Calculated properties

RaWN3 (space group C2/m) by HSE06 → calculated least direct gap 2.16 eV, calculated band gap with spin-orbit coupling 2.05 eV, calculated least direct gap with spin-orbit coupling 2.14 eV
BiSb3Te6 (space group R3m) by HSE06 → calculated least direct gap 0.54 eV, calculated band gap with spin-orbit coupling 0.12 eV, calculated least direct gap with spin-orbit coupling 0.16 eV; vs expt.: BiSb3Te6 (alloy, R-3m): band gap = 0.17 eV (FTIR absorption edge)
Cu2HgSiSeS3 (space group Cm) by r2SCAN → calculated least direct gap 0.59 eV, calculated band gap with spin-orbit coupling 0.58 eV
SrCrSi4O10 (space group P4/ncc) by HSE06 → calculated least direct gap 4.33 eV
RaRuTeO6 (space group P312, no. 149) by HSE06 → calculated least direct gap 2.26 eV
Er2O2(CN2) (space group P-3m1, no. 164) by GW (G0W0 from r²SCAN) (remark: 4f levels left out) → calculated least direct gap 6.02 eV, quasiparticle weight at valence top 0.80, quasiparticle weight at conduction bottom 0.86
Cr4SnS8 (space group F-43m, no. 216) by HSE06 → calculated least direct gap 0.90 eV, calculated band gap with spin-orbit coupling 0.90 eV
C10H18P2Pb (space group C2/c, no. 15) by HSE06 → calculated least direct gap 2.57 eV, calculated band gap with spin-orbit coupling 2.42 eV, calculated least direct gap with spin-orbit coupling 2.42 eV
Li2CaEuF8 (space group I-4) by HSE06 → calculated least direct gap 0.52 eV
C6H18Si2Te (space group C2/c, no. 15) by HSE06 → calculated least direct gap 5.13 eV, calculated band gap with spin-orbit coupling 4.89 eV, calculated least direct gap with spin-orbit coupling 5.08 eV
Na3Mg2SbS6 (space group C2/m) by HSE06 → calculated least direct gap 2.11 eV, calculated band gap with spin-orbit coupling 2.00 eV
MgScInTe3 (space group Cmcm, no. 63) by HSE06 → calculated least direct gap 1.63 eV, calculated band gap with spin-orbit coupling 1.19 eV, calculated least direct gap with spin-orbit coupling 1.53 eV
Li2Zn2Ga2AsP3 (space group P-4m2, no. 115) by HSE06 → calculated least direct gap 1.55 eV, density 4.15 g/cm³, energy above competing phases 48 meV/atom
FeAl2O4 (space group Fd-3m, no. 227) by r²SCANh → calculated least direct gap 2.51 eV
Tl2SeO3 (space group P-3) by HSE06 → calculated least direct gap 3.37 eV
Ni3OF5 (space group Amm2, no. 38) by r²SCAN+U → calculated least direct gap 1.12 eV
Na2AgYF6 (space group P21/c, no. 14) by r2SCAN → calculated least direct gap 3.48 eV
K2Zn(NH2)4 (space group P-1, no. 2) by HSE06 → calculated least direct gap 3.63 eV
Mn2Nb2O7 (space group C2/m, no. 12) by HSE06 → calculated least direct gap 3.71 eV
Hg3USe2Cl6 (space group C2/m, no. 12) by r²SCAN+rVV10 → calculated least direct gap 0.86 eV, calculated band gap with spin-orbit coupling 0.70 eV
Ba3In2As4 (space group Pnnm, no. 58) by HSEsol → calculated least direct gap 0.70 eV, density 5.48 g/cm³, energy above competing phases -20 meV/atom
Cs2Zn3SiAs4 (space group C222) by HSE06 → calculated least direct gap 0.79 eV, calculated band gap with spin-orbit coupling 0.71 eV
C16H12Cl2O3 (space group Cc, no. 9) by HSE06 → calculated least direct gap 4.08 eV, calculated band gap with spin-orbit coupling 4.06 eV
C2H13NO12Se2U (space group P-1) by HSE06 → calculated least direct gap 4.75 eV, calculated band gap with spin-orbit coupling 4.49 eV, calculated least direct gap with spin-orbit coupling 4.49 eV
Hf2Pt2AlSb (space group I-42d, no. 122) by r2SCAN → calculated least direct gap 1.15 eV, calculated band gap with spin-orbit coupling 1.03 eV
AgFe2Cl6 (space group C2, no. 5) by HSE06 → calculated least direct gap 1.99 eV
Sr2YbSbBr3 (space group P4/mmm, no. 123) by r²SCAN+rVV10 → calculated least direct gap 0.43 eV, calculated band gap with spin-orbit coupling 0.06 eV
FrLi3S2 (space group C2/m, no. 12) by HSE06 → calculated least direct gap 3.76 eV, calculated band gap with spin-orbit coupling 3.72 eV, calculated least direct gap with spin-orbit coupling 3.72 eV
Cs3ErY2Te6 (space group C2/m, no. 12) by HSE06 (remark: 4f levels left out) → calculated least direct gap 2.59 eV, calculated band gap with spin-orbit coupling 1.64 eV, calculated least direct gap with spin-orbit coupling 2.46 eV
MgO (space group Fm-3m) by r2SCAN → calculated least direct gap 5.73 eV; vs expt.: band gap = 7.8 eV
rock-salt PbSe (space group Fm-3m, no. 225), on the r2SCAN+rVV10 structure by B3LYP → calculated least direct gap 1.21 eV; vs expt.: smallest direct gap = 0.29 eV (rocksalt, 300 K, direct)
C14H12BClN2O2 (space group C2/m) by r²SCAN+rVV10 → calculated least direct gap 2.94 eV